Simulation summary

Tl2RhCl6 (R-3) | r2SCAN+rVV10 | band centre from the Fermi level (filled shells, Cl 3p): -2.39 eV
barium tetrafluoroborate (Ba(BF4)2) (C2/m) | r²SCAN | electron Frohlich coupling: 7.30 | hole Frohlich coupling: 28.4 | mean longitudinal polar phonon: 36 meV
Pb2CdTeO6 (C2/c) | r²SCAN | volume: 14.1 Å³/atom
BaNiO3(10-10) [P63/mmc]/Sr3V2O8(0001) [R-3m] | r2SCAN+rVV10 with HSE06 band edges | valence offset (film less substrate): -0.12 eV | conduction offset (film less substrate): -2.16 eV
KAg2PS4 (I-42m) | r²SCAN | energy of formation: -0.61 eV/atom
HgCd4F10 (R-3m) | r²SCAN | electron density of states mass: 0.61 m_e | effective density of conduction states at 300 K: 1.2e+19 per cm³ | distance to the next conduction band: 1.13 eV | hole mass: 4.4 m_e | hole density of states mass: 6.1 m_e | effective density of valence states at 300 K: 3.8e+20 per cm³
Pt3AgB (Imm2) | r²SCAN | mean Bader basin volume (Pt): 16.8 Å³ | mean Bader basin volume (Ag): 15.3 Å³ | mean Bader basin volume (B): 5.6 Å³
lithium peroxide (LiO) (P-62m) | AM05 | volume: 8.4 Å³/atom; vs experiment: LiO (P63/mmc): volume 8.47 Å³/atom (diffraction)